Simulation summary

HSE06@PBE predicts that InGaN2 (P3m1) (+1.2% biaxial strain in the (0001) plane) has a computed minimum direct band gap of 1.340 eV. In experiments on In0.5Ga0.5N (alloy, wurtzite, P63mc), the band gap is 1.75 eV (film, 295 K, optical absorption).

HSE06 gives cuprite cuprous oxide (16 GPa) a computed minimum direct band gap of 2.124 eV. In the lab, Cu2O (cuprite, Pn-3m) at ambient pressure shows a band gap of 2.0 eV.

HSE06@PBE predicts that B1 lithium chloride (+1.2% (001) biaxial strain) has a computed minimum direct band gap of 7.756 eV. In experiments on unstrained LiCl (rock salt, Fm-3m), the band gap is 9.4 eV (mostly low-temperature values).

LDA predicts that rhombohedral TlYS2 (#166) has a computed minimum direct band gap of 2.134 eV.

HSE06@PBE gives wurtzite zinc sulfide (#186) (-1% [0001] uniaxial strain) a computed minimum direct band gap of 3.531 eV. Experimentally, unstrained ZnS (2H, P63mc) has a band gap of 3.91 eV (2 K, gap at Gamma).

HSE03 gives trigonal CaZnSe2 (#156) a computed minimum direct band gap of 2.264 eV.

HSEsol gives a sheet of PbSb2Te4 (two layers, turned 180°, Te over Sb) a computed minimum direct band gap of 0.677 eV.

r2SCAN gives rutile hafnium oxide (-3% (001) biaxial strain) a computed minimum direct band gap of 4.517 eV. Experimentally, unstrained HfO2 (monoclinic, P21/c) has a smallest direct gap of 5.61 eV (powder, 300 K, diffuse reflectance).

HSEsol gives fluorite cadmium fluoride (constrained to the HgF2 lattice) a computed minimum direct band gap of 5.376 eV. Experiment gives unstrained CdF2 (Fm-3m) a smallest direct gap of 8.7 eV.

HSE06 predicts that wurtzite magnesium oxide (#186) has a computed minimum direct band gap of 5.095 eV. In experiments on MgO (Fm-3m), the band gap is 7.7 eV (direct, optical).

rVV10 predicts that trigonal Ge2SbAlTe5 (#156) (remark: doubtful: the gap is so narrow that the bands may be crossed or inverted) has a computed minimum direct band gap of 0.501 eV.

HSE06@PBE gives rutile tin dioxide (#136) (under biaxial strain of +2.25% in the (001) plane, other dimensions fixed) a computed minimum direct band gap of 2.318 eV. When unstrained SnO2 (P42/mnm) is measured, the band gap is 3.6 eV (bulk).

GW (G0W0 from PBEsol) predicts that tetragonal InAlP2 (#115) (+2.4% (100) biaxial strain) has a computed minimum direct band gap of 1.972 eV. Experiment gives Al0.5In0.5P (alloy, F-43m) a smallest direct gap of 2.69 eV (film, 5 K).

PBE0 predicts that Hf2TiSiO8 (Cmm2) has a computed minimum direct band gap of 4.500 eV.

PBE0@PBE gives rhombohedral Cs2FI (#166) (4.5 GPa) a computed minimum direct band gap of 5.508 eV.

PBE0@PBE gives rhombohedral AlBNP (#160) a computed minimum direct band gap of 3.203 eV.

PBE+D3(BJ) predicts that trigonal zinc silicon nitride (ZnSiN2) (#156) has a computed minimum direct band gap of 0.873 eV.

HSE06@PBE predicts that orthorhombic TaNbO5 (#25) (under +2.25% shear between [100] and [001]) has a computed minimum direct band gap of 4.611 eV.

HSE06@PBE predicts that hexagonal lanthanum oxide (#164) has a computed minimum direct band gap of 5.780 eV. In experiments on La2O3 (C-form, Ia-3), the optical gap is 5.6 eV (film, onset of strong absorption, UV absorption edge).

WC predicts that tetragonal GaAl3Sb4 (#121) has a computed minimum direct band gap of 0.927 eV.

PBE predicts that the (100) surface plane of orthorhombic InGaAlAs3 (#44) (film thickness 4.1 Å) has a computed minimum direct band gap of 1.533 eV.

GW (G0W0 from PBE) gives zinc-blende boron nitride (5 GPa) a computed minimum direct band gap of 11.03 eV. Experimentally, BN (hexagonal (h-BN), P63/mmc) has a smallest direct gap of 6.4 eV (film, 300 K, photocurrent spectroscopy).

GW (G0W0 from PBE) predicts that 1T-tin disulfide (-1% (0001) biaxial strain) has a computed minimum direct band gap of 2.598 eV. When unstrained SnS2 (CdI2 type, P-3m1) is measured, the smallest direct gap is 2.88 eV (single crystal, forbidden direct transitions, optical absorption).

PBE gives anatase (titanium dioxide) (7.5 GPa) a computed minimum direct band gap of 2.468 eV. Experiment gives TiO2 (anatase, I41/amd) at ambient pressure a smallest direct gap of 3.98 eV (experiment quoted from earlier work).